Computed values

r2SCAN meta-GGA gives monoclinic Au9Pd3Sr in C2/m an E above hull of 26 meV/atom, a cohesive energy of 3.73 eV atom⁻¹, a density of states at the Fermi energy of 0.33 per eV per atom, a Sommerfeld parameter γ from the bare DOS at E_F of 10.0 mJ/(mol K²), a theoretical density of 14.93 g/cm³ and a formation energy with SOC of -0.270 eV atom⁻¹. In the lab, WTe2 (Pmn21) shows a standard entropy of 132.7 J/(mol K) (298.15 K, adiabatic calorimetry). r2SCAN+rVV10 gives 2H-tungsten ditelluride (WTe2) a 50 K vibrational entropy of 14.1 J/(mol K), a 100 K vibrational entropy of 41.1 J/(mol K), a 200 K vibrational entropy of 83.1 J/(mol K), a 298 K vibrational entropy of 111.0 J/(mol K), a 600 K vibrational entropy of 162.0 J/(mol K) and a 1000 K vibrational entropy of 200.1 J/(mol K). r2SCAN meta-GGA predicts that CaMgAu6 in Pmm2 has an E above hull of 40 meV/atom, a cohesive energy of 3.52 eV atom⁻¹, a density of states at the Fermi energy of 0.28 per eV per atom, a Sommerfeld parameter γ from the bare DOS at E_F of 5.36 mJ/(mol K²), a theoretical density of 13.97 g/cm³ and a formation energy with SOC of -0.473 eV atom⁻¹. r2SCAN meta-GGA predicts that orthorhombic InZn2Au5 in Cmmm has an E above hull of 34 meV/atom, a cohesive energy of 2.98 eV atom⁻¹, a density of states at the Fermi energy of 0.22 per eV per atom, a Sommerfeld parameter γ from the bare DOS at E_F of 4.24 mJ/(mol K²), a theoretical density of 14.84 g/cm³ and a formation energy with SOC of -0.174 eV atom⁻¹. r2SCAN meta-GGA gives HfTiN2 in P4/mmm a heat capacity at constant volume (50 K) of 11.6 J/(mol K), a heat capacity at constant volume (100 K) of 33.2 J/(mol K), a heat capacity at constant volume (200 K) of 62.0 J/(mol K), a heat capacity at constant volume (298 K) of 77.6 J/(mol K), a heat capacity at constant volume (600 K) of 93.2 J/(mol K) and a heat capacity at constant volume (1000 K) of 97.2 J/(mol K). PBEsol+DMFT predicts that a thin (110)-oriented layer of Co2Ir3W (ca. 8 Å thick, in the ordered crystal's own setting, outermost Co sites occupied by Ru) has an electronic specific heat coefficient of 28.836 mJ/(mol K²). r2SCAN meta-GGA predicts that rhombohedral ZrLi6KO6 in R-3m has an E above hull of 50 meV/atom, a cohesive energy of 4.62 eV atom⁻¹, a density of states at the Fermi energy of 0.43 per eV per atom, a Sommerfeld parameter γ from the bare DOS at E_F of 14.3 mJ/(mol K²) and a theoretical density of 3.05 g/cm³. r2SCAN meta-GGA predicts that rhombohedral ScLa3O6 in R-3 has a 50 K vibrational entropy of 16 J/(mol K), a 100 K vibrational entropy of 60 J/(mol K), a 200 K vibrational entropy of 156 J/(mol K), a 298 K vibrational entropy of 234 J/(mol K), a 600 K vibrational entropy of 393 J/(mol K) and a 1000 K vibrational entropy of 517 J/(mol K). harmonic phonons (r2SCAN, with PBEsol+U's Born charges) predicts that CrPaO5 in P21/c has a first phonon band gap edge ratio from r2SCAN (upper/lower, 1 when there is no gap) of 1.06, a r2SCAN zero-point vibrational energy of 68.7 meV/atom, a S_vib(298 K, r2SCAN) of 139.3 J/(mol K) and a molar heat capacity at constant volume at 298 K (harmonic, r²SCAN) of 132.3 J/(mol K). r2SCAN meta-GGA predicts that monoclinic Sc5CSe5 in C2/m has an E above hull of 43 meV/atom, a cohesive energy of 5.38 eV atom⁻¹, a density of states at the Fermi energy of 0.26 per eV per atom, a Sommerfeld parameter γ from the bare DOS at E_F of 6.6 mJ/(mol K²) and a theoretical density of 4.69 g/cm³. harmonic phonons in HSE06 (with PBEsol+U's Born charges) predicts that orthorhombic Mo2Ca3O7 in Cmc21 has a lattice vibrational entropy at 298 K from HSE06 harmonic phonons of 235 J/(mol K), a heat capacity at 298 K in the harmonic approximation (HSE06) of 238 J/(mol K), an upper edge divided by lower edge of the lowest-frequency gap in the HSE06 phonon spectrum (set to 1 without a gap) of 1.07, a highest Γ-point phonon frequency without LO-TO splitting (HSE06) of 744 1/cm, a minimum phonon frequency ω_min from the HSE06 hybrid functional (negative if imaginary, otherwise 0) of 0 1/cm and a lowest HSE06 optical phonon frequency at Γ (negative if imaginary) of 99 1/cm. Experiment gives BaTe (Fm-3m) a standard entropy of 99.6 J/(mol K) (298 K). GGA-PBEsol predicts that BaTe in P63/mmc has a standard entropy at 298.15 K of 100.22 J/(mol K). In experiments on FeS2 (Pnnm), the heat capacity is 62 J/(mol K) (marcasite) and the standard entropy is 53.9 J/(mol K) (marcasite, 298 K). In experiments on FeS2 (Pa-3), the Grüneisen parameter is 1.47 (298 K, from measured expansion, compressibility, heat capacity). In experiments on FeS2 (pyrite, Pa-3), the linear thermal expansion coefficient is 9.1 10⁻⁶/K (313 K). r2SCAN meta-GGA gives marcasite FeS2 in Pnnm a lowest optical phonon frequency at Γ (imaginary shown as negative) of 211.7 1/cm, a mean linear thermal expansivity at room temperature of 7.813 ppm/K, a Grüneisen γ(300 K) of 1.464, a heat capacity at room temperature under constant pressure of 61.47 J/(mol K) and a standard entropy at 298.15 K of 51.69 J/(mol K). r2SCAN meta-GGA predicts that beta″-Al3Mg has an E above hull of 18 meV/atom, a cohesive energy of 3.11 eV atom⁻¹, a density of states at the Fermi energy of 0.33 per eV per atom, a Sommerfeld parameter γ from the bare DOS at E_F of 3.16 mJ/(mol K²) and a theoretical density of 2.53 g/cm³. r2SCAN meta-GGA gives monoclinic Mn3Ag2S6 in C2/m an E above hull of 14 meV/atom, a cohesive energy of 3.67 eV atom⁻¹, a density of states at the Fermi energy of 0.15 per eV per atom, a Sommerfeld parameter γ from the bare DOS at E_F of 4.0 mJ/(mol K²) and a theoretical density of 4.60 g/cm³. r2SCAN meta-GGA predicts that triclinic CsC4O3N2H4I in P-1 has a heat capacity at constant volume (50 K) of 76 J/(mol K), a heat capacity at constant volume (100 K) of 108 J/(mol K), a heat capacity at constant volume (200 K) of 147 J/(mol K), a heat capacity at constant volume (298 K) of 182 J/(mol K), a heat capacity at constant volume (600 K) of 260 J/(mol K) and a heat capacity at constant volume (1000 K) of 310 J/(mol K). r2SCAN meta-GGA gives cubic Pd6Ba12Sb in Im-3 an E above hull of 47 meV/atom, a cohesive energy of 3.26 eV atom⁻¹, a density of states at the Fermi energy of 0.62 per eV per atom, a Sommerfeld parameter γ from the bare DOS at E_F of 27.7 mJ/(mol K²), a theoretical density of 5.43 g/cm³ and a formation energy with SOC of -0.539 eV atom⁻¹. r2SCAN meta-GGA predicts that tetragonal GaHg2AgS4 in I-42m has a heat capacity at constant volume (50 K) of 77.6 J/(mol K), a heat capacity at constant volume (100 K) of 124.0 J/(mol K), a heat capacity at constant volume (200 K) of 170.4 J/(mol K), a heat capacity at constant volume (298 K) of 184.8 J/(mol K), a heat capacity at constant volume (600 K) of 196.0 J/(mol K) and a heat capacity at constant volume (1000 K) of 198.4 J/(mol K). r2SCAN meta-GGA gives cubic IrNiHfSc in F-43m an E above hull of 24 meV/atom, a cohesive energy of 6.33 eV atom⁻¹, a density of states at the Fermi energy of 0.65 per eV per atom, a Sommerfeld parameter γ from the bare DOS at E_F of 6.16 mJ/(mol K²), a theoretical density of 11.95 g/cm³ and a formation energy with SOC of -0.792 eV atom⁻¹. r2SCAN meta-GGA predicts that orthorhombic Al5GaAs6 in Pmm2 has a lowest optical phonon frequency at Γ (imaginary shown as negative) of 59.53 1/cm, a mean linear thermal expansivity at room temperature of 4.409 ppm/K, a Grüneisen γ(300 K) of 0.624, a heat capacity at room temperature under constant pressure of 266.3 J/(mol K) and a standard entropy at 298.15 K of 332.9 J/(mol K). r2SCAN+rVV10 gives Sr2RhSi in R3m an E above hull of 54 meV/atom, a cohesive energy of 4.20 eV atom⁻¹, a density of states at the Fermi energy of 0.80 per eV per atom, a Sommerfeld parameter γ from the bare DOS at E_F of 7.52 mJ/(mol K²) and a theoretical density of 4.08 g/cm³. r2SCAN meta-GGA gives tetragonal AlTa5Si2 in I4/mcm an E above hull of 0.0 meV/atom, a cohesive energy of 7.18 eV atom⁻¹, a density of states at the Fermi energy of 0.20 per eV per atom, a Sommerfeld parameter γ from the bare DOS at E_F of 3.84 mJ/(mol K²), a theoretical density of 12.66 g/cm³ and a formation energy with SOC of -0.601 eV atom⁻¹. PBEsol+DMFT predicts that monoclinic Al3Ru5Ti2 in P2/m has an electronic specific heat coefficient of 14.91 mJ/(mol K²). r2SCAN meta-GGA predicts that orthorhombic Ru3Er2Ge5 in Ibam has an E above hull of 0.0 meV/atom, a density of states at the Fermi energy of 0.14 per eV per atom, a Sommerfeld parameter γ from the bare DOS at E_F of 3.4 mJ/(mol K²) and a theoretical density of 9.62 g/cm³.